Computed values

Q: What does GW (G₀W₀@r2SCAN) give for Sr2YSbO6 (space group P21/c)?
A: The calculated minimum direct band gap is 6.55 eV, the quasiparticle renormalization factor Z at the VBM is 0.78, the quasiparticle weight at the conduction band minimum is 0.84, the calculated E_g^SOC is 6.50 eV and the calculated direct band gap with SOC is 6.56 eV.

Task: estimate the HSE06 result for C13H9NO6 (space group P-1).
Answer: calculated minimum direct band gap 3.01 eV and calculated E_g^SOC 2.99 eV

Q: What does HSE06 give for luzonite-type In0.75Ga0.25As (space group P-43m)?
A: The calculated minimum direct band gap is 0.58 eV.
Experiment gives In0.75Ga0.25As (alloy, F-43m) a band gap of 0.57 eV (13 K, photoluminescence).

Q: What does HSE06 give for Rb4PaF10 (space group C2/m)?
A: The calculated minimum direct band gap is 3.97 eV and the calculated E_g^SOC is 3.91 eV.

Q: What does HSE06 give for Li2Fe3SbO8 (space group P63mc)?
A: The calculated minimum direct band gap is 3.00 eV and the calculated E_g^SOC is 3.00 eV.

Q: What does HSE06 give for Sn(BF4)2 (space group C2/m)?
A: The calculated minimum direct band gap is 6.69 eV, the calculated E_g^SOC is 6.26 eV and the calculated direct band gap with SOC is 6.62 eV.

Q: What does PBE give for ZrI3 (space group Pmmn)?
A: The calculated minimum direct band gap is 0.20 eV.

Task: estimate the HSE06 result for C11H12N2O2 (space group P-1).
Answer: calculated minimum direct band gap 4.48 eV and calculated E_g^SOC 4.43 eV

Q: What does HSE06 give for FeWO4 (space group Cmmm)?
A: The calculated minimum direct band gap is 1.01 eV.

Task: estimate the HSE06 result for C8H34Co4N4O18P6 (space group P-1).
Answer: calculated minimum direct band gap 5.21 eV

Task: estimate the HSE06 result for Rb2LiTiF6 (space group Immm).
Answer: calculated minimum direct band gap 3.24 eV

Task: estimate the HSE06 result for ordered SrBr1.6Cl0.4 (space group P4/n).
Answer: calculated minimum direct band gap 5.80 eV, calculated E_g^SOC 5.66 eV and calculated direct band gap with SOC 5.66 eV